PBE gives Sc$_{2}$InN$_{3}$ (P$\bar{3}$m1, #164) a direction-averaged hole mass m$_{h}$ (harmonic mean) of 0.411 m0.
DD-r2SCANH with spin-orbit coupling gives RbCaAs (P4/nmm) a bandgap difference (lowest direct − fundamental, DD-r2SCANH) of 0.14 eV.
r2SCAN+rVV10 predicts that CaPd2Al3 (P6/mmm) has a cell volume per atom of 18 Å^3/atom.
r2SCAN+rVV10 with independent particles and HSE06's gap gives Zn$_{2}$InSi$_{2}$As$_{5}$ (C222$_{1}$, #20) an ε$_{∞}$ (IPA) of 10.56, a polarization anisotropy of the absorption onset of 0.05 eV, a maximum theoretical power conversion efficiency (PCE) of a solar absorber layer 100 nm thick of 16.4 % and an absorption coefficient at 589 nm of 3.25 per μm.
r²SCAN predicts that phosphorus incorporated on the sulfur sublattice ($\mathrm{P_{S}}$) in AgCuS (Pnma, #62) (1/8 substitution) has a substitution energy of 0.6 eV.
r²SCAN gives TaMoS$_{4}$ (P$\bar{6}$m2, #187) a mass per unit volume of 5.68 g/cm^3, an energy relative to competing phases of 19 meV/atom, a crystal binding energy relative to isolated atoms of 5.30 eV per atom and a density of states at the Fermi energy of 0.31 per eV per atom.
PBEsol gives hexagonal WC (P$\bar{6}$m2, #187) (uniaxial [0001] strain of -2.4%) an electronic DOS in a window of about ±0.2 eV centered on the Fermi energy of 0.158 states/eV per atom, a Fermi velocity averaged over the Fermi surface of 5.487 10⁵ m/s, an orientationally averaged unscreened plasma frequency of 3.568 eV, an in-plane Drude plasma frequency of 3.827 eV, an intraband plasma frequency ω$_{p}$ (E ∥ c) of 2.982 eV and a (ρλ)_avg over directions of 22.18 10⁻¹⁶ Ω m².
r²SCAN predicts that Mg$_{2}$Ir$_{2}$Ge (C2/c, #15) has an enthalpy of formation of -0.5 eV per atom.
Experimentally, InBr (Cmcm) has a smallest direct gap of 2.33 eV (2 K, polarised reflection). MS2 predicts that InBr (Cmcm, #63) has a calculated minimum direct band gap of 1.108 eV.
HSE06 gives Rb$_{2}$TlAgF$_{6}$ (Fm$\bar{3}$m, #225) a calculated smallest direct gap of 2.53 eV, a mass per unit volume of 5.20 g/cm^3 and an energy relative to competing phases of -24 meV/atom.
HSE06 gives RbAg2TaSe4 (Ama2) a calculated energy band gap of 2.5 eV.
r²SCAN gives TiNiP (Pnma, #62) a mass per unit volume of 6.19 g/cm^3, an energy relative to competing phases of -111 meV/atom, a crystal binding energy relative to isolated atoms of 5.37 eV per atom and a density of states at the Fermi energy of 0.62 per eV per atom.
When TiPd3 (Pm-3m) is measured, the volume is 13.94 Å³/atom (diffraction). PBEsol predicts that L12 TiPd$_{3}$ has a cell volume per atom of 14 Å^3/atom.
the Bethe-Salpeter equation (on r2SCAN's bands) gives K3VO4 (I-42m) (gap: G0W0) a S$_{1}$ exciton binding energy (BSE) of 3.009 eV, an energy of the first bright exciton relative to the lowest singlet exciton of 420 meV and an energy of the lowest singlet exciton relative to the lowest triplet of 265.8 meV.
r2SCAN+rVV10 predicts that Al2SeS2 (I41md) has an enthalpy of formation of -1.2 eV per atom.
PBEsol predicts that TaH$_{2}$ (P6$_{3}$mc, #186) has a cell volume per atom of 8 Å^3/atom.
PBE gives a nanosheet of Cu$_{2}$WP$_{2}$Cl$_{2}$ (remark: doubtful) an E$_{vac}$ − E$_{CBM}$ of 3.7 eV.
r²SCAN gives CrNi$_{3}$B$_{4}$ (Pm, #6) a modulus of elasticity in shear of 143 GPa and a Young's modulus of elasticity of 367 GPa.
r2SCANh predicts that NaSbO2 (C2/c) has an enthalpy of formation of -1.6 eV per atom.
r²SCAN gives Ti3Pd3GeP2 (P-62m) a compression modulus of 176 GPa.
Experimentally, Bi2Te3 (R-3m) has a volume of 33.95 Å³/atom (diffraction). PET-OMat-S+D3(BJ) (machine-learned potential) predicts that Bi$_{2}$Te$_{3}$ (R$\bar{3}$m, #166) has a cell volume per atom of 34 Å^3/atom.
PBE gives ZnHgTe2 (P-4m2) a compression modulus of 38 GPa.
PBE gives Cr2SiO6 (P42/mnm) a mass per unit volume of 4.65 g/cm^3, an energy relative to competing phases of 100 meV/atom, a crystal binding energy relative to isolated atoms of 5.60 eV per atom and a density of states at the Fermi energy of 0.20 per eV per atom.
PBE gives TaC (P63/mmc) a total magnetic moment per atom of 0.0 μB/atom.
PBE+D3 gives AlAs (uniaxial [001] strain of +1.6%) an E$_{strain}$ of 1.348 meV/atom and a uniaxial stress (tension positive) of 1.191 GPa.
r2SCAN+rVV10 gives AgZn$_{2}$InTe$_{4}$ (I$\bar{4}$, #82) a mass per unit volume of 5.86 g/cm^3, an energy relative to competing phases of 7 meV/atom and a crystal binding energy relative to isolated atoms of 2.82 eV per atom.
HSE06 predicts that Sr2GeS4 (P21) has a calculated smallest direct gap of 3.72 eV.
PBEsol with independent particles and HSE06's gap, where absorption reaches 1 per μm gives Li$_{2}$Sr$_{2}$MoN$_{4}$ (P$\bar{1}$, #2) (gap: HSE06, wavelength: 589, thickness: 500) (remark: by direct transitions alone, 0.13 eV above the indirect gap) a threshold energy hν for an absorption coefficient of 1 per micron of 2.83 eV.
SevenNet-0 (machine-learned potential) predicts that MgCuO2 (P3m1, No. 156) has a compression modulus of 109 GPa.
r2SCAN+rVV10 predicts that BaTh2Se6 (Immm, No. 71) has a solar absorption efficiency of a flat surface of 62 %, a LSPR quality factor −ε′/ε″ (λ = 633 nm) of 0.00, a reflectance (633 nm) of 37 % and a reflectivity difference ΔR between polarisations at λ = 633 nm of 39 points.
r²SCAN predicts that NiCuZn (Imm2, #44) has an enthalpy of formation of -0.1 eV per atom.
r²SCAN predicts that Li$_{3}$Al (Fm$\bar{3}$m, #225) has a cell volume per atom of 17 Å^3/atom.